Computed values

When the (110) surface of Nb5Cu4Si4 (I4/m) (ending in Cu over NbCuSi) is calculated with DFT (r2SCAN), the outer atoms move out from slab middle (Cu) is -0.24 Å.
When C10H10Cl2CuN2 (P2_1/c) is calculated with r²SCAN+rVV10 shifted to the HSE06 gap, the refractive index at 589 nm (at 5° from a) is 1.63, the refractive index at 589 nm (at 18° from b) is 1.87 and the refractive index at 589 nm (at 23° from c) is 1.87.
We ran r²SCAN+rVV10 on C16H18ClN3O (P-1) and found that its computed least direct gap is 2.57 eV.
When AlSbSe3 (C2/m) is calculated with MACE-MPA-0+D3(BJ) (machine-learned potential), the energy of formation is -0.48 eV/atom.
When IrO2(100) [P4_2/mnm]/CeO2(110) [Fm-3m] is calculated with r²SCAN+rVV10, the shortest distance across is 1.90 Å and the interface dipole is 2.43 eV.
We ran r²SCAN+rVV10 on a neutral gallium vacancy defect (Vac_Ga) in GaAlSb2 (gallium aluminum antimonide) (I-42d) (Ga-rich) and found that its defect formation energy is 2.70 eV.
When the (001) face of ZrFeGe2 (zirconium iron germanide) (Pbam) is calculated with DFT (r2SCAN), the work function is 4.96 eV.
When CoRh14Pt intermetallic (Amm2) is calculated with DFT (r2SCAN), the mean Bader basin volume (Co) is 10.2 Å³, the mean Bader basin volume (Rh) is 13.8 Å³ and the mean Bader basin volume (Pt) is 16.0 Å³.
When fluorine at the oxygen position (F_O) in WOBr4 (I4) (in equilibrium with the phases into which the crystal would decompose) is calculated with r²SCAN+rVV10 with HSE06 band edges (remark: further charges may be stable), the formation energy with Fermi level in mid gap is -0.83 eV.
When CdTiSeO6 (P312) is calculated with B3LYP, the bulk modulus is 126 GPa.
When Ti5SiSb2 (I4/mcm) is calculated with DFT (r2SCAN), the absorption of a small sphere in water (400 to 700 nm) is 16 μm²/μm³ and the absorption of a small sphere in water (700 to 1350 nm) is 6.2 μm²/μm³.
When hexagonal TaB2 is calculated with r²SCAN+D4, the longitudinal speed of sound is 6.98 km/s, the transverse speed of sound is 4.13 km/s and the Debye temperature is 652 K. Experiment gives it a Debye temperature of 545 K.
When Hf2Ti4TaNb2 intermetallic (P-1) is calculated with DFT (r2SCAN), the reflectance (450 nm) is 58 %, the reflectance (550 nm) is 59 %, the reflectance (633 nm) is 60 % and the reflectance (650 nm) is 60 %.
When magnesium at the scandium position (Mg_Sc) in BiSc4IrSb4I30 (P1) is calculated with the study of a defect (r²SCAN+rVV10, against HSE06's band edges, with one trapped carrier's self-interaction removed), the defect's formation energy in mid-gap, under the growth that favours it is -0.17 eV.
We ran hybrid DFT (HSE06) on B on Ge's site next to a vacancy of Ge in zinc-blende SiGe (F-43m) (an ordered alloy) (remark: B_Ge–v_Ge(+1) can rearrange into a lower defect; B_Ge–v_Ge(0) can rearrange into a lower defect; at or just beyond a band edge in HSE06) and found that its transition level above valence band (+1/0) is 0.00 eV and its transition level below conduction band (+1/0) is 1.10 eV.
We ran PET-OMat-S (machine-learned potential) on K2YBiSeS3 (Pm) and found that its volume is 27.9 Å³/atom.
When Ir2Te2BrCl (Pmm2) is calculated with r²SCAN+rVV10, the quadrupole coupling size (Cl) is 29.6 MHz and the highest NQR line (Cl) is 15.5 MHz.
When MnCo intermetallic (Pm-3m) (+1.2% biaxial strain in the (110) plane) is calculated with DFT-PBEsol, the lowest optical phonon at the zone centre (negative if imaginary) is 258.2 cm⁻¹.
We ran r²SCAN+rVV10 on Nd(NO3)(SO4)·3H2O (P2_1/m) and found that its volume is 9.9 Å³/atom.
We ran DFT (r2SCAN) on the (11-20) surface of Zr3C2 (R-3m) (5.0 Å film) and found that its density of states within about 0.2 eV of the Fermi level is 0.706 states/eV per atom.
When YScSi (yttrium scandium silicide) (I4/mmm) is calculated with PET-OMat-S (machine-learned potential) (remark: without LO-TO splitting), the top optical phonon is 265 cm-1.
When Y2B3C (Pmm2) is calculated with DFT (r2SCAN), the nearest neighbours (B–C) is 1.76 Å, the nearest neighbours (B–B) is 1.83 Å and the nearest neighbours (Y–B) is 2.65 Å.
When monoclinic LaTaO4 (P21/c) is calculated with DFT (r2SCAN), the bulk over shear modulus is 2.34, the longitudinal sound speed is 5.32 km/s, the transverse sound speed is 2.77 km/s, the mean sound speed is 3.10 km/s, the Debye temperature is 387 K and the minimum lattice thermal conductivity is 1.1 W/(m K).
We ran r²SCAN with spin–orbit coupling on mobile electrons in chalcopyrite BeGeAs2 (remark: The undoped crystal's own electrons and holes change the coefficient by 10 μV/K or more up to 10¹⁸ per cm³ at 900 K, and the second set's often at heavier doping and lower temperature too. Those values hang on the gap, and on giving electrons and holes the same relaxation time. r2SCAN usually makes a gap too narrow. HSE06 gives these bands a gap of 1.19 eV) and found that its Seebeck coefficient at 900 K (doping 1e+18 per cm³) is -452 μV/K, its Seebeck coefficient at 900 K (doping 1e+19 per cm³) is -408 μV/K, its Seebeck coefficient at 900 K (doping 1e+20 per cm³) is -232 μV/K and its Seebeck coefficient at 900 K (doping 1e+21 per cm³) is -127 μV/K.
We ran Boltzmann equation in PET-MAD, on a structure that the potential relaxed and DFT didn't on Cs3ScB2O6 (P2_1) (temperature: 300) and found that its mean lattice thermal conductivity at 300 K by the Boltzmann equation in a learned potential is 0.49 W/(m K), its lattice thermal conductivity in its best direction at 300 K by the Boltzmann equation in a learned potential is 0.59 W/(m K), its lattice thermal conductivity in its worst direction at 300 K by the Boltzmann equation in a learned potential is 0.36 W/(m K), its ratio of the best direction's lattice thermal conductivity to the worst's at 300 K by the Boltzmann equation in a learned potential is 1.62, its mean lattice thermal conductivity with one isotope of each element at 300 K by the Boltzmann equation in a learned potential is 0.49 W/(m K) and its mean width of the phonons, as a share of their frequency, at 300 K by the Boltzmann equation in a learned potential is 6.07 %.
We ran optB86b-vdW on half-Heusler LuPtBi (F-43m) and found that its lattice constant a is 6.625 Å. Experiment gives LuPtBi (F-43m) a = 6.586 Å (295 K, powder X-ray diffraction refinement).
When Sr2PtAu intermetallic (Fm-3m) is calculated with r²SCAN+rVV10, the density is 9.29 g/cm³, the cohesive energy is 4.23 eV/atom and the states at Fermi level is 0.50 per eV per atom.
We ran DFT (r2SCAN) on Sn-119 Moessbauer spectrometry of La2MgAu4Sn3 intermetallic (P-4m2) and found that its mean isomer shift against CaSnO3 or SnO2 is 1.70 mm/s.
We ran DFT (r2SCAN) on CaRu2Ga3 intermetallic (Cmcm) and found that its states at the Fermi level per eV per atom of its element (Ca 3d) is 0.23, its states at the Fermi level per eV per atom of its element (Ru 4d) is 0.80, its states at the Fermi level per eV per atom of its element (Ga 4s) is 0.020 and its states at the Fermi level per eV per atom of its element (Ga 4p) is 0.23.
We ran DFT (r2SCAN) on the (11-22) CaTiTeO6 surface (P312) (O termination above 2 O) and found that its filled surface states above valence top is 0.57 eV and its tensile surface stress averaged over directions is 0.8 N/m.
We ran DFT (r2SCAN) on Tl2AcMnO6 (thallium actinium manganese oxide) (P1) and found that its electron mass (at 11° from c) is 0.42 m_e, its electron mass (at 13° from [1−1−1]) is 0.45 m_e and its electron mass (at 20° from the normal to the ac plane) is 0.56 m_e.
When GaAs(100) [F-43m]/Ga2AsP(001) [P-4m2] [zincblende (100)], fit 4 is calculated with r²SCAN+rVV10, the shortest distance across is 2.42 Å and the interface dipole is -0.05 eV.